Simulation summary

In6O8(O2) in R-3; DFT-r2SCAN; volume: 12.9 Å^3/atom
Co4Cu3Ni in Immm; SevenNet-l3i5 (machine-learned potential); volume: 11.3 Å^3/atom
Y4Ag3Zn in P4/mmm; PET-MAD-S 1.6 (machine-learned potential); volume: 23.6 Å^3/atom
Mo3MnB3 in Cmcm; DFT-r2SCAN; volume: 10.5 Å^3/atom
cubic Y2O3 in Ia-3; DFT-r2SCAN; volume: 14.9 Å^3/atom; vs measured: volume = 15.07 Å³/atom (298 K, diffraction)
Pd2Ag in Immm; DFT-r2SCAN; volume: 15.7 Å^3/atom
Sr2In5Ga3 in P-4m2; DFT-r2SCAN; volume: 26.0 Å^3/atom
Cs2CaCl3F in Immm; r2SCAN+rVV10; volume: 30.5 Å^3/atom
Dy3Hg5Tl in P63/mcm; DFT-r2SCAN; volume: 24.1 Å^3/atom
CaZn3As3 in P63/mmc; DFT-r2SCAN; volume: 21.6 Å^3/atom
CrF3 in R-3; r2SCAN+U+rVV10; volume: 12.4 Å^3/atom
NbMnFeSn in F-43m; HISS; volume: 13.9 Å^3/atom
Mn3Fe9O16 in P2; r2SCAN+U; volume: 10.9 Å^3/atom
LiNpSn2Br8 in P2/m; r2SCAN+rVV10; volume: 32.7 Å^3/atom
SrSnV2O8 in C2/c; DFT-r2SCAN; volume: 14.8 Å^3/atom
AlB2-type UB2; MACE-MPA-0 (a learned potential that was trained on PBE), at its own relaxed structure and not DFT's; volume: 10.9 Å^3/atom; vs measured: volume = 11.28 Å³/atom (diffraction)
Zr2TaS6 in C2/m; r2SCAN+rVV10; volume: 21.6 Å^3/atom
PdTe2 in P-3m1; rev-vdW-DF2; volume: 24.7 Å^3/atom; vs measured: volume = 23.90 Å³/atom (113 K, diffraction)
Hf2TiO6 in P321; DFT-r2SCAN; volume: 11.6 Å^3/atom
GeSi7 in Pmm2; DFT-PBEsol; volume: 20.3 Å^3/atom
FeNi15Zn4 in P4/mmm; DFT-r2SCAN; volume: 11.0 Å^3/atom
Au2P2TeSe3 in P1; HSE06+D3(BJ); volume: 22.9 Å^3/atom
Co2B2O3Se3 in P1; r2SCAN+rVV10; volume: 14.9 Å^3/atom
Tl3Tb2BiSe6 in C2/m; r2SCAN+rVV10; volume: 29.0 Å^3/atom
BaSrZrNbO6 in F-43m; DFT-r2SCAN; volume: 14.0 Å^3/atom
Co3InC in Pm-3m; SOGGA; volume: 10.7 Å^3/atom
Li4P2S6 in P-3m1; DFT-r2SCAN; volume: 17.7 Å^3/atom; vs measured: Li4P2S6 (P321): volume = 17.53 Å³/atom (298 K, diffraction)
VRh5 in Cmmm; DFT-PBEsol; volume: 13.3 Å^3/atom
AgTeS2 in Pmn21, under biaxial strain of +1% in the (010) plane; DFT-HSE06; volume: 25.4 Å^3/atom
Hf2Zr3Si4 in P21/c; DFT-r2SCAN; volume: 18.2 Å^3/atom
Ba3YbRuIrO9 in P63mc; DFT-r2SCAN; volume: 14.3 Å^3/atom
Hf2TiNi2Rh2As4 in Pm; DFT-r2SCAN; volume: 16.1 Å^3/atom